compound & symmetry & case & method & result & lab value \\
\hline
tetragonal Fe$_{3}$Si & I4/mmm & - & GGA-PBEsol & density of states within about 0.4 eV of the Fermi level 0.922 states/eV per atom; spin polarisation near the Fermi level 19.25 %; highest zone-centre vibration of the computed cell 368.7 cm⁻¹; largest spin moment on one atom 2.490 μB & Fe3Si (Fm-3m): ordered moment 2.4 μB (for Fe) \\
In3NAs2 & P3m1 & at 3 GPa & r²SCAN & density of states within about 0.4 eV of the Fermi level 0.101 states/eV per atom & - \\
orthorhombic GeSi$_{9}$C$_{2}$ & Pmm2 & +1.6% uniaxial strain along [100] & revTPSS & density of states within about 0.4 eV of the Fermi level 0.059 states/eV per atom & - \\
orthorhombic La$_{6}$PtZn$_{5}$ & Cmmm & - & GGA-PBEsol & density of states within about 0.4 eV of the Fermi level 0.857 states/eV per atom; shear modulus (Hill average) 22.98 GPa; Young's modulus (Hill average) 60.98 GPa; Poisson's ratio (Hill average) 0.327; longitudinal speed of sound in a polycrystal 3.442 km/s; transverse speed of sound in a polycrystal 1.745 km/s & - \\